First-principles data

Task: estimate the r2SCANh result for LaCoO3 [P-1].
Answer: r2SCANh band gap 1.77 eV and Eg,dir − Eg (r2SCANh) 0.16 eV
Measurements on LaCoO3 (R-3c) find a band gap of 0.3 eV (at an unstated temperature, by optical conductivity).

Q: What does r2SCANh give for monoclinic LaCrO₄ [P2₁/c]?
A: The r2SCANh band gap is 1.53 eV and the Eg,dir − Eg (r2SCANh) is 0.08 eV.

Task: estimate the r2SCANh result for trigonal KCoIO₆ [P312].
Answer: r2SCANh band gap 2.26 eV and Eg,dir − Eg (r2SCANh) 0.00 eV

Task: estimate the r2SCANh result for orthorhombic Fe₃O₄ [Imma].
Answer: r2SCANh band gap 0.28 eV and Eg,dir − Eg (r2SCANh) 0.16 eV